Hydrogen (H)
Electron affinity: 73 kJ/mol

Helium (He)
Electron affinity: no stable anion

Lithium (Li)
Electron affinity: 60 kJ/mol

Beryllium (Be)
Electron affinity: no stable anion